Simulation summary

At the DFT-r2SCAN level, Ti3Zn2O (P4_132) shows a site-projected magnetic moment of Ti of 0.32 μ_B. Measurements on MnPt5P (P4/mmm) find an ordered moment of 3.051 μB (for Mn, 9 K, powder neutron diffraction). According to DFT-r2SCAN, MnPt5P (P4/mmm) has a site-projected magnetic moment of Mn of 4.20 μ_B. At the r2SCAN+U level, CsFe3(SeO3)2F6 (P-3m1) shows a site-projected magnetic moment of O of 0.12 μ_B. At the DFT-r2SCAN level, EuCu (Pm-3m) shows a site-projected magnetic moment of Eu of 6.87 μ_B and a site-projected magnetic moment of Cu of 0.08 μ_B. At the DFT-r2SCAN level, SrMg2CrH8 (P-3m1) shows a site-projected magnetic moment of Cr of 1.39 μ_B. According to r2SCAN+rVV10, PaI2Br2 (Pbam) has a site-projected magnetic moment of Pa of 0.87 μ_B. According to DFT-r2SCAN, MgZrCu (P-62m) has a site-projected magnetic moment of Zr of 0.22 μ_B. At the DFT-r2SCAN level, KLiCrSe3 (P2_1/m) shows a site-projected magnetic moment of Cr of 2.79 μ_B. According to DFT-r2SCAN, Co2RuIr (I-4m2) has a site-projected magnetic moment of Ru of 0.46 μ_B and a site-projected magnetic moment of Ir of 0.13 μ_B. At the DFT-r2SCAN level, alpha″-Fe8N shows a site-projected magnetic moment of N of -0.03 μ_B. At the DFT-r2SCAN level, Ni6PdPt12 (R-3) shows a site-projected magnetic moment of Ni of 1.05 μ_B and a site-projected magnetic moment of Pd of 0.18 μ_B. According to DFT-r2SCAN, Sc2Mg3Zr (P4/mmm) has a site-projected magnetic moment of Sc of 0.10 μ_B and a site-projected magnetic moment of Zr of -0.07 μ_B.